Simulation summary

QSGW with the vertex run on alpha-tellurium(IV) oxide, at the r2SCAN geometry finished: calculated direct band gap = 5.23 eV [observed: smallest direct gap = 3.79 eV (alpha-TeO2 (paratellurite), powder, diffuse reflectance spectroscopy)]
r2SCAN meta-GGA run on antifluorite Li2Te in Fm-3m finished: calculated direct band gap = 3.83 eV, calculated E_gap with SO coupling = 2.68 eV
HSE06 hybrid DFT run on LiMnIn4S8 in Cm finished: calculated direct band gap = 0.97 eV
r2SCAN+rVV10 run on C10H10AgF6N4PS in P2_12_12 finished: calculated direct band gap = 2.88 eV
HSE06 hybrid DFT run on CuGaSi2As4 in I-4 finished: calculated direct band gap = 1.29 eV, calculated E_gap with SO coupling = 1.04 eV, density = 4.80 g cm⁻³, ΔE vs. competing phases = -16 meV atom⁻¹
GW (G₀W₀@r2SCAN) run on half-Heusler ScPdSb in F-43m finished: calculated direct band gap = 1.26 eV, renormalisation factor Z at the valence-band maximum = 0.74, Z_CBM = 0.74, calculated Eg^dir (with SOC) = 1.21 eV
r2SCAN+rVV10 run on C28H24N2O4S4 in P-1 finished: calculated direct band gap = 1.43 eV
HSE06 hybrid DFT run on (C2H10N2)Br2 in C2/m finished: calculated direct band gap = 5.97 eV, calculated E_gap with SO coupling = 5.81 eV